First-principles data

orthorhombic ZrRuAuZn intermetallic (Pmmm), in the ZrRuRhZn lattice by DFT-r2SCAN => density of states within about 0.2 eV of the Fermi energy 0.716 states/eV per atom, average band velocity magnitude at EF 3.450 10⁵ m/s, intraband plasma frequency ωp (isotropic average) 4.812 eV, direction-averaged ρλ 9.986 10⁻¹⁶ Ω m²
Y2AuTe (Cmcm) by DFT-r2SCAN => average volume per atom 26.8 Å³/atom
tetragonal pentavanadium trisilicide by DFT-r2SCAN (remark: metallic, and in good metals electrons carry most of the heat) => K/G 1.50, speed of longitudinal sound waves 8.41 km s⁻¹, transverse speed of sound 4.99 km s⁻¹, average sound velocity 5.53 km s⁻¹, θ_Debye 700 K, κL,min 1.9 W/(m K); vs lab value: longitudinal speed of sound 7.82 km/s (by ultrasonic measurement), transverse speed of sound 4.38 km/s (ultrasonic); V5Si3 (I4/mcm): Debye temperature 345 K (film, Bloch-Grüneisen fit with parallel resistor, resistivity fit)
Ti4CrGa3 (I4/mmm), (100) surface, 6.4 Å film by DFT-r2SCAN => E_surf 1.93 J m⁻²
AlxGa1−xAs (x = 0.875)/AlxGa1−xAs (x = 0.125) interface grown on GaAs(001) by HSE06 with spin–orbit coupling => conduction band lineup (Al0.125Ga0.875As measured from Al0.875Ga0.125As) -0.0883 eV, valence band lineup (Al0.875Ga0.125As measured from Al0.125Ga0.875As) -0.437 eV, theoretical band gap Eg of Al0.875Ga0.125As 1.96 eV, theoretical band gap Eg of Al0.125Ga0.875As 1.44 eV
triclinic Na2Ba2UO2S4 (P-1), N(S), on the 2i (0.1, 0.2, 0.62) site by DFT-HSE06 => transition level ε(+1/0) measured from the VBM 0.17 eV, transition level ε(+1/0) measured down from the CBM 2.38 eV, transition level ε(0/−1) measured from the VBM 0.77 eV, transition level ε(0/−1) measured down from the CBM 1.78 eV
orthorhombic carbon disulphide (Pbcn) by BEEF-vdW => hole effective mass (harmonic mean over directions) 1.789 m_e
Ag2MgBr4 (I-42m), Se on Br's site by r²SCAN+rVV10, against HSE06's band edges => depth of the defect's deepest level from the nearer band edge 1.54 eV, dopant acceptor ionisation energy from the valence-band edge 1.95 eV
rhombohedral La3Rh8In intermetallic (R3m) by DFT-r2SCAN => Vzz(In) -0.50 ×10²¹ V/m², In-site field-gradient asymmetry parameter 0.00, modulus of the indium nuclear quadrupole coupling e²Qq/h 9.27 MHz, position of the highest-frequency peak in the indium NQR spectrum 1.54 MHz
monoclinic rubidium yttrium bismuth selenide Rb2YBiSe4 (P2/m) by DFT-HSE06 => theoretical direct band gap 2.57 eV, theoretical Eg^SOC 1.91 eV, theoretical smallest direct gap including spin–orbit coupling (SOC) 2.00 eV
tetragonal calcium copper oxide CaCu2O4 (I4_1/a) by r²SCAN's bands fitted to HSE06's (with spin-orbit coupling) => Eg used (HSE06+SOC) 2.29 eV
tetragonal copper beryllium oxide Cu2BeO3 (P-4m2) by r²SCAN+U => maximal altermagnetic spin-splitting energy 0.98 eV, avg. altermagnetic splitting ΔE_avg 0.287 eV, altermagnetic (AM) stabilisation energy ΔE = min(E_non-AM) − min(EAM) 8.9 meV per magnetic atom
ZrNiH3 (Cmcm) by DFT-r2SCAN => single-crystal elastic constant C44 65.7 GPa, single-crystal elastic constant C55 86.6 GPa, single-crystal elastic constant C66 79.8 GPa
anti-CdCl2-type cesium monoxide (R-3m), Li(i) by r²SCAN+rVV10 with HSE06 band edges => transition level ε(+1/0) measured from the VBM 2.21 eV, transition level ε(+1/0) measured down from the CBM 0.05 eV
rhombohedral rubidium silver plutonium oxide Rb2AgPu3O12 (R-3m) by DFT-r2SCAN => hull distance 56 meV atom⁻¹, cohesive energy per atom 4.84 eV/atom, mass per unit volume 6.40 g/cm^3, E_form (SOC) -2.255 eV/atom
tetragonal strontium scandium platinum germanide Sr2ScPt4Ge3 (P-4m2) by DFT-r2SCAN => Vzz(Sr) 2.87 ×10²¹ V/m², Sr-site field-gradient asymmetry parameter 0.01, modulus of the strontium nuclear quadrupole coupling e²Qq/h 21.2 MHz, position of the highest-frequency peak in the strontium NQR spectrum 3.53 MHz, Vzz(Sc) 2.31 ×10²¹ V/m², Sc-site field-gradient asymmetry parameter 0.00
Mn3FeAsP3 (Pm) by DFT-r2SCAN => Mn 3d partial density of states at the Fermi level per eV per Mn atom 0.68, Fe 3d partial density of states at the Fermi level per eV per Fe atom 0.69, As 4s partial density of states at the Fermi level per eV per As atom 0.015, As 4p partial density of states at the Fermi level per eV per As atom 0.17, P 3p partial density of states at the Fermi level per eV per P atom 0.12
Ca2ZnGa2 (C2/m) by DFT-r2SCAN => single-crystal elastic constant C11 78.9 GPa, single-crystal elastic constant C12 35.9 GPa, single-crystal elastic constant C13 28.3 GPa, single-crystal elastic constant C22 84.7 GPa, single-crystal elastic constant C23 30.4 GPa, single-crystal elastic constant C33 86.1 GPa
trigonal Ag3In2 intermetallic (P-3m1) by DFT-r2SCAN (remark: metallic, and in good metals electrons carry most of the heat) => K/G 3.45, speed of longitudinal sound waves 3.45 km s⁻¹, transverse speed of sound 1.58 km s⁻¹, average sound velocity 1.78 km s⁻¹, θ_Debye 192 K, κL,min 0.48 W/(m K)
MAX-phase Ti2AlN by DFT-PBE => lattice parameter a 2.993 Å, length of lattice vector c 13.639 Å; vs lab value: a = 2.98, c = 13.61 Å (MAX phase)
cubic ordered Cd0.75Zn0.25Te (P-43m) by DFT-r2SCAN => constant-volume temperature coefficient of the bandgap at 300 K -0.27 meV/K, band gap ZPR at fixed lattice parameters -35 meV, constant-volume vibrational band-gap renormalisation at 300 K -101 meV
elpasolite Cs2KYF6 by DFT-r2SCAN => elastic shear modulus 16.9 GPa, Young modulus 43.5 GPa, Poisson's ratio ν 0.29, mass per unit volume 4.01 g/cm^3, inverse volume compressibility 34.4 GPa, universal anisotropy index A^U 1.2
monoclinic magnesium vanadium oxide MgVO2 (C2/m), +2% uniaxial deformation along [100] by MGGAC => theoretical electronic band gap 1.81 eV
orthorhombic tin ditelluride (Pbca), Sn-119 Moessbauer spectrometry by r²SCAN+rVV10 => isomer shift at Sn nuclei (CaSnO3 or SnO2 standard) 3.64 mm/s, nuclear quadrupole splitting of Sn -0.03 mm/s, Vzz(Sn) 0.34 ×10²¹ V/m², Sn-site field-gradient asymmetry parameter 0.40
Y4GeS3 (R-3m) by DFT-r2SCAN => unscreened plasma frequency 3.55 eV, rms Fermi velocity ⟨v_F²⟩^(1/2) 6.21 ×10⁵ m/s, λ × ρ0 26.1 ×10⁻¹⁶ Ω m², minimum plasma energy ħω_p 2.74 eV, maximum plasma frequency 3.89 eV, ρλ product along the best axis 21.5 ×10⁻¹⁶ Ω m²
SnGe4Te4Se (R3m) by HSE06 with spin–orbit coupling => number density of carriers of each sign without doping at 300 K 1.3e+14 cm⁻³, number density of carriers of each sign without doping at 600 K 1.4e+17 cm⁻³, number density of carriers of each sign without doping at 900 K 2e+18 cm⁻³
MgScGaS4 (Imma) by DFT-r2SCAN => Vzz(Mg) 0.52 ×10²¹ V/m², Mg-site field-gradient asymmetry parameter 0.38, modulus of the magnesium nuclear quadrupole coupling e²Qq/h 2.52 MHz, position of the highest-frequency peak in the magnesium NQR spectrum 0.736 MHz, Vzz(Sc) 1.39 ×10²¹ V/m², Sc-site field-gradient asymmetry parameter 0.50
monoclinic manganese(III) metaphosphate (Cc) by r²SCAN+U => NV (300 K) 3e+20 cm⁻³, valence-band separation Ev1 − Ev2 within the VBM spin channel 0.02 eV, energy separation between the spin-up and spin-down valence-band maxima 0.88 eV
KTaO3/LaScO3 interface grown on LaScO3(001) by a dielectric-dependent hybrid with spin–orbit coupling => valence band lineup (KTaO3 measured from LaScO3) 0.062 eV, theoretical band gap Eg of KTaO3 3.646 eV, theoretical band gap Eg of LaScO3 6.168 eV
tetragonal beryllium tin antimonide BeSnSb2 (I-42d) by r²SCAN+rVV10 => net spin moment 0.00 μB/atom
Tl2Cu3PdF12 (C2) by r²SCAN+U => absolute value of the spin moment μS at the Cu site (SOC included) 0.80 Bohr magnetons
triclinic Cu2ZnGeS2Se2 (P1) by DFT-PBEsol => theoretical electronic band gap 0.29 eV; vs lab value: Cu2ZnGeS2Se2 (alloy, I-4): band gap 1.69 eV (film, external quantum efficiency edge)